K2Mg2SbAs (Imma); DFT-LDA (remark: doubtful: it includes the strain energy of another functional's geometry); ΔHf: -0.67 eV/atom
CrCl3 (R-3c); GGA-PBE; ΔHf: -1.04 eV/atom; vs expt.: CrCl3 (hexagonal): formation enthalpy -563.2 kJ/mol (298 K)
CuAlCl4 (I-4); r2SCAN+rVV10; ΔHf: -1.44 eV/atom
Pt₃CuAl₈ (R3̄m, #166); DFT-LDA; ΔHf: -0.73 eV/atom
Rh₂NbIn (Fm3̄m, #225); GGA-PBE; ΔHf: -0.35 eV/atom
Ba2CePtO6 (Fm-3m); r²SCAN; ΔHf: -2.64 eV/atom
Co₆H (R3̄, #148); r²SCAN; ΔHf: 0.05 eV/atom
CsAlF₄ (I4₁/a, #88); r²SCAN; ΔHf: -3.58 eV/atom
Ba₃SrPtHg₃ (R3̄m, #166); r2SCAN+rVV10; ΔHf: -0.59 eV/atom
AlBC₂ (R3̄m, #166); r²SCAN; ΔHf: 0.72 eV/atom
Li₂FeO₃ (C2/m, #12); r²SCAN; ΔHf: -1.86 eV/atom
BaNi₂P₂ (I4/mmm, #139); GGA-PBE; ΔHf: -0.79 eV/atom
Fe₂AlSi (Fm3̄m, #225); r²SCAN; ΔHf: -0.25 eV/atom
cubic perovskite TlMnCl3 (Pm-3m); r2SCAN+rVV10; ΔHf: -1.52 eV/atom
HfSiC2 (P3m1); GGA-PBE; ΔHf: -0.06 eV/atom
Nb₂Co₈Ni₁₃B₆ (Fm3̄m, #225); GGA-PBEsol; ΔHf: -0.35 eV/atom
Pd₂In₃ (P3̄m1, #164); rev-vdW-DF2; ΔHf: -0.42 eV/atom; vs expt.: formation enthalpy -285 kJ/mol, or -0.5908 eV/atom (300 K, high-temperature direct drop calorimetry)
PbCdSe₂ (R3̄m, #166); GGA-PBE; ΔHf: -0.52 eV/atom
CsCl-type CoGa; GGA-PBEsol; ΔHf: -0.34 eV/atom; vs expt.: formation enthalpy -71 kJ/mol (B2)
Ge2Si3C3Sn2 (R3m); r²SCAN (remark: doubtful: it includes the strain energy of another functional's geometry); ΔHf: 0.41 eV/atom
LiCuMnS2 (I212121); r²SCAN; ΔHf: -0.94 eV/atom
ScTiW₂B₆ (I4₁md, #109); r²SCAN; ΔHf: -0.76 eV/atom
La₃ZnAg₂ (P3̄m1, #164); GGA-PBEsol; ΔHf: -0.24 eV/atom
pyrochlore NaTaO₃; r²SCAN; ΔHf: -2.79 eV/atom; vs expt.: NaTaO3 (orthorhombic perovskite, Pnma): formation enthalpy -1378 kJ/mol (powder, 298 K, oxide melt solution calorimetry with thermochemical cycle)
CsRa₂Br₅ (I4/mcm, #140); GGA-PBE; ΔHf: -2.08 eV/atom
BaAl₃ (I4̄m2, #119); r²SCAN; ΔHf: -0.25 eV/atom
Sn₂GeSi₁₁C₂ (Cm, #8); MACE-MPA-0 (machine-learned potential); ΔHf: 0.28 eV/atom
Ba₃H₂TeI₂ (I4mm, #107); r²SCAN; ΔHf: -1.55 eV/atom
SbCl₃ (P6₃/m, #176); r2SCAN+rVV10; ΔHf: -0.97 eV/atom; vs expt.: SbCl3 (orthorhombic, Pnma): formation enthalpy -382.2 kJ/mol (298 K)
ZrHgH₂ (R3̄m, #166); r²SCAN; ΔHf: -0.35 eV/atom
Tl4Cr8O25 (Cm); r2SCAN+U; ΔHf: -1.58 eV/atom
A15 Mo₃Si (Pm3̄n, #223); r²SCAN; ΔHf: -0.33 eV/atom; vs expt.: formation enthalpy -116.4 kJ/mol (298 K, Knudsen effusion)